First-principles data

AgNi(SO4)2 (space group C2/m) by r2SCAN+U → conduction-band density-of-states effective mass 2.4 mₑ, conduction band effective density of states N$_{c}$ at 300 K 9.6e+19 cm⁻³, energy offset of the next same-spin conduction band 3.59 eV, hole effective mass 1.5 mₑ, hole density-of-states effective mass 1.6 mₑ, N$_{V}$ (300 K) 4.9e+19 cm⁻³
AlGa$_{4}$Sb$_{5}$ (space group R3m), Al on the Ga site (Al$_{\mathrm{Ga}}$), site 3a at 0 0 0.2, in the growth that favours it most by r2SCAN+rVV10 with HSE06 band edges → formation energy (charge 0, Fermi level at VBM) 0.03 eV
Fr2PdBr5 (space group P4/mmm) by r2SCAN+rVV10 → conduction-band effective mass parallel to the ab plane 4.0 mₑ, effective mass of electrons along the crystallographic c axis 0.043 mₑ
Pr2MgNi2 (space group P4/mbm) by DFT (r2SCAN) → elastic constant C$_{11}$ 80.0 GPa, elastic constant C$_{12}$ 52.3 GPa, elastic constant C$_{13}$ 52.4 GPa, elastic constant C$_{33}$ 91.0 GPa, elastic constant C$_{44}$ 34.0 GPa, elastic constant C$_{66}$ 33.1 GPa
MnPdHf (space group I4mm) by DFT-PBEsol (remark: not the ground state) → volume per atom 16.1 Å3/atom
CsMg4Sb3 (space group P4/mmm) by DFT (r2SCAN) → lowest Γ-point phonon frequency excluding acoustic modes (imaginary reported as negative) 39.31 1/cm, relative permittivity ε$_{r}$ (electronic contribution, averaged over directions) 7.408, orientationally averaged refractive index in the long-wavelength limit 2.722
Y3ScAl8 (space group R3m) by DFT (r2SCAN) → average QTAIM atomic volume of Y 16.9 Å³, average QTAIM atomic volume of Sc 13.5 Å³, average QTAIM atomic volume of Al 21.4 Å³
AlCo$_{4}$Mn$_{3}$ (space group I4/mmm), (101) facet, half a layer of Co termination above Al and, on the other side, half a layer of Co termination above Mn, Co and Mn by DFT (r2SCAN) → mean surface energy γ 2.64 J/m², average of the principal surface stresses (mean of both faces, tension positive) -0.6 N/m
C$_{36}$H$_{12}$F$_{4}$N$_{4}$ (space group P$\bar{1}$) by hybrid DFT (HSE06) → theoretical band-gap energy 0.77 eV
Sr$_{6}$S$_{5}$ (space group C2/m) by r2SCAN+rVV10 → electron effective mass at 28° from the c axis 0.55 mₑ, electron effective mass m* along a direction tilted 28° from the reciprocal axis a* 0.58 mₑ, effective electron mass in the b direction 0.59 mₑ
TiPu$_{2}$F$_{8}$ (space group C2/m) by r2SCAN+U → magnetic moment 0.00 μB per atom
PuTh$_{2}$Ca$_{3}$N$_{6}$ (space group C2/m) by r2SCAN shifted to the HSE06 gap → theoretical E$_{onset}$ − E$_{g}$ 0.03 eV, energy at which direct absorption first reaches 10 per micrometre 2.39 eV, 589 nm absorption coefficient due to k-conserving transitions 5.3 per μm, photovoltaic efficiency limit of a 0.5 μm film from direct optical transitions 23.2 %
Mg2Cu3Zn (space group R-3m) by DFT (r2SCAN) → shear elastic modulus 44 GPa, elastic modulus (E) 116 GPa
SnLa$_{2}$I$_{8}$ (space group C2/m) by r2SCAN+rVV10 → hole eff. mass (21° from [101]) 0.74 mₑ, b-axis hole mass m$_{h}$,b 2.3 mₑ, hole eff. mass (30° from [10$\bar{1}$]) 8.9 mₑ
stillwellite-type PrGeBO5 (space group P31), at 300 K by DFT (r2SCAN) → κ$_{lat}$ 3.6 W/mK, κ$_{L}$ (isotopically pure) 3.6 W/mK, polycrystalline lattice thermal conductivity (100 nm grain size) 2.7 W/mK, lattice thermal diffusivity (D$_{lat}$) 1.6 mm²/s, C$_{V}$ 2.29 MJ/(m³ K), C$_{v}$-weighted anharmonic phonon linewidth as % of frequency 2.0
half-Heusler PdScSb (space group F$\bar{4}$3m) by hybrid DFT (HSE06) → theoretical band-gap energy 0.47 eV; vs measured: band gap = 0.23 eV
Tm$_{2}$Na$_{2}$B$_{2}$TeO$_{10}$ (space group P2$_{1}$/c), at 300 K by DFT (r2SCAN) → κ$_{lat}$ 3.5 W/mK, κ$_{L}$ (isotopically pure) 3.5 W/mK, polycrystalline lattice thermal conductivity (100 nm grain size) 2.6 W/mK, lattice thermal diffusivity (D$_{lat}$) 1.4 mm²/s, C$_{V}$ 2.48 MJ/(m³ K), C$_{v}$-weighted anharmonic phonon linewidth as % of frequency 2.3
A-site-ordered perovskite Mn$_{4}$Cu$_{3}$SmO$_{12}$ by hybrid DFT (HSE06) (remark: 4f moments left out) → maximum magnitude of the atomic-sphere moment μ(Mn) 2.91 μB, maximum magnitude of the atomic-sphere moment μ(Cu) 0.73 μB
LiVO$_{4}$C (space group P2$_{1}$/c) by r2SCAN+U → volume magnetization μ$_{0M}$ 0.35 T
GaCe (space group Cmcm), -2% biaxial strain in the (001) plane by DFT-PBEsol → magnetic moment 0.45 μB per atom
Al$_{4}$Ir$_{2}$RhCa (space group R$\bar{3}$m) by DFT (r2SCAN) → heat of formation -0.88 eV/atom
Rh$_{4}$HfMgSc$_{2}$ (space group R$\bar{3}$m) by DFT (r2SCAN) → shear elastic modulus 70.0 GPa, elastic modulus (E) 183 GPa, Poisson ratio (ν) 0.30, crystal density 8.99 g cm⁻³, incompressibility K 156 GPa, A^U 0.01
NiFeMn$_{2}$N (space group P4/mmm) by DFT (r2SCAN) → electric field gradient V$_{zz}$ at Ni -2.42 ×10²¹ V/m², quadrupole asymmetry parameter for nickel 0.00, magnitude of the Ni quadrupole coupling constant 9.48 MHz, max. NQR freq. (Ni) 4.74 MHz, electric field gradient V$_{zz}$ at N 0.20 ×10²¹ V/m², quadrupole asymmetry parameter for nitrogen 0.00
Rb2Zn3(SeO3)4 (space group P21/c), on the r2SCAN structure by HISS → theoretical minimum direct band gap 6.35 eV